First-principles data

According to PET-OMAD-S (machine-learned potential), Sn3Ge3Si2 (Pmm2) (+2% uniaxial strain along [010]) has an E_strain of 2.363 meV per atom and an axial stress under uniaxial loading (tensile positive) of 1.419 GPa.
At the PBE level, 2H-Si₀.₅Ge₀.₅ (under uniaxial strain of +1% in the [11̄00] direction) shows a min. optical phonon freq. at Γ (imag. as negative) of 69.38 cm⁻¹.
According to HSE06, cubic Hg₃Se₂F₂ (I2₁3, no. 199) has a calculated lowest direct bandgap of 2.94 eV.
At the PBEsol level, 4H-ZnS (P63mc) (+1.6% biaxial strain in the (0001) plane, other dimensions held) shows a static dielectric constant κ of 9.3. As measured, unstrained ZnS (phase not stated) has a static permittivity of 8.4 (radar frequency).
According to r2SCAN, orthorhombic Hf₃Ta₂Ir₃ (Cmcm, no. 63) has a mass density of 16.10 g/cm3, a formation energy with respect to competing phases of 155 meV per atom, a cohesion energy of 7.71 eV atom⁻¹ and a total DOS at the Fermi energy of 0.73 per eV per atom.
At the HSE03 level, a freestanding sheet of rhombohedral BiSbSe₂Te (R3m, no. 160) (2 layers thick) shows a calculated band-gap energy of 0.82 eV. In the lab, bulk BiSbSe2Te (tetradymite solid solution, R-3m) shows a band gap of 0.3 eV (77 K, scanning tunneling spectroscopy).
At the VASP (PBE+U) level, carbon in Al₂₃Ga₇In₆N₃₆ shows a trap energy E_T − E_V of 1.308 eV, a log10 of the hole-capture rate coefficient of -9.88 cm³/s, a temperature of the DLTS peak of 676 K and a C_n,rad of 0.287 10⁻¹³ cm³/s.
At the PBEsol level, InP shows a hole effective mass (harmonic mean over directions) of 0.111 m₀, a modulus of rigidity (Hill average) of 32.27 GPa, a Young's modulus (Voigt–Reuss–Hill average) of 83.41 GPa, a c11 of 94.68 GPa and a c12 of 53.01 GPa. In the lab, it shows a hole mass of 0.6 m_e (298 K, density-of-states), a shear modulus of 34.3 GPa (isotropic average of measured elastic constants), a Young's modulus of 93.8 GPa (zincblende, isotropic polycrystal average), a C11 of 102.2 GPa (zinc-blende, single crystal, 298 K, average of three measurements, ultrasound velocity) and a C12 of 57.6 GPa (cubic ZnS structure).